For Cm, the first ionization energy is 5.99 eV. For Bk, the first ionization energy is 6.20 eV. For Cf, the first ionization energy is 6.28 eV. The measured first ionization energy of Es is 6.37 eV.